Zr₂TaGa₂ [P4/mbm] by r²SCAN -> shortest Ga–Ga bond length 2.52 angstrom, closest Zr–Ga contact distance 2.71 angstrom, closest Ta–Ga contact distance 2.81 angstrom
InAl₂As₃ [Cc], arsenic on the indium site, growth conditions giving the lowest defect formation energy by r2SCAN+rVV10 with HSE06 band edges -> midgap formation energy 1.57 eV
C₈H₁₁N₅O₃ [P1̄] by r2SCAN+rVV10 shifted to the HSE06 gap -> refractive index in the long-wavelength limit 1.74, ion-clamped dielectric constant 3.03, index of refraction n for 589 nm light 1.78, long-wavelength birefringence 0.419, birefringence (λ = 589 nm) 0.473, reciprocal dispersive power 25
LaAl₀.₃₇₅Cu₀.₆₂₅O₃ [R3̄c], random alloy by r²SCAN (remark: The cell didn't keep the structure that is given, since the atoms of one kind of site moved 0.09 Å together, so its values are those of a distorted form) -> ΔE_f -2.8 eV per atom
aluminum nitride by WC -> V/N 11 Å³/atom [experimental value: volume 10.43 Å³/atom (diffraction)]
BaMgBe₂(BO₃)₂F₂ [P3̄c1] by r²SCAN -> m_e* 0.55 mₑ
Y₂HfIr₄Si₃ [P4̄m2] by r²SCAN -> interband contribution to ε_2 at 3 eV 15, interband contribution to ε_2 at 5 eV 9.8
palmierite-type barium orthovanadate, with r2SCAN cell and atomic positions by HISS -> calculated bandgap 6.1 eV [experimental value: band gap 3.8 eV (powder, diffuse reflectance)]
CaRu2GeAs [I4mm] by r²SCAN -> C11 220 GPa, C12 86.6 GPa, C13 72.2 GPa, C33 150 GPa, C44 51.7 GPa, C66 94.3 GPa
ordered Sr₀.₅Ca₀.₅Si₂ [I4̄m2], (100) face, 10.8-Å-thick slab by v2-sregTM -> work function φ 3.4 eV
CaHOBr [P6₃mc] by SevenNet-l3i5 (machine-learned potential) -> ΔE_f -2.0 eV per atom
YNiSi [I41md] by r²SCAN -> interband contribution to ε_2 at 3 eV 4.7, interband contribution to ε_2 at 5 eV 7.4
LaSnBi [Cmcm] by r²SCAN -> V/N 32 Å³/atom
Li₄OI₂ [I4/mmm] by SevenNet-0 (machine-learned potential) (remark: without LO-TO splitting) -> maximum zone-center phonon frequency (no LO-TO splitting) 529 cm^-1
plutonium triiodide [Cmcm], sheet, 1 layer thick by rVV10 -> cleavage energy 0.3 J m-2
Pb3CuO4 [Cmcm] by HSE06 -> calculated direct gap E_g^dir 2.67 eV, bandgap calculated with spin–orbit coupling (SOC) 2.59 eV
RbTlNpSe₃ [P2₁/m] by r2SCAN+rVV10 -> E_hull 7 meV per atom, cohesive energy (E_coh) 4.03 eV per atom, ρ 6.63 g cm⁻³, E_form (SOC) -1.286 eV per atom
PuPt₅ [F4̄3m] by r²SCAN -> absorption cross section per unit volume of a small sphere in water from 400 to 700 nm 13 μm²/μm³, absorption cross section per unit volume of a small sphere in water from 700 to 1350 nm 3.7 μm²/μm³
SrPd₃Cu₂ [P6/mmm], (202̄1) face by r2SCAN+rVV10 -> surface energy γ 1.6 J m-2
RbAuSe [Cmcm], (100) face, 6.8-Å-thick slab by HSE06 -> average distance from each atom to its closest neighbor 2.763 angstrom, slab thickness between the outermost nuclei 3.713 angstrom, closest atom–atom distance 2.442 angstrom
Ag12PbHg6Ge5S24 [P1] by r2SCANh -> bandgap calculated with spin–orbit coupling (SOC) 1.22 eV, ρ 5.65 g cm⁻³, E_hull (compound itself excluded from the hull) 17 meV per atom
K₂AlF₆ [P3̄m1] by r²SCAN -> closest Al–F contact distance 1.80 angstrom, closest K–F contact distance 2.79 angstrom
Cs3NaU3Se8 [R-3m] by r2SCAN+rVV10 -> E_hull 17 meV per atom, cohesive energy (E_coh) 4.44 eV per atom, ρ 5.70 g cm⁻³, E_form (SOC) -1.564 eV per atom
LiTaRuSn [F4̄3m] by r²SCAN -> ΔE_f -0.4 eV per atom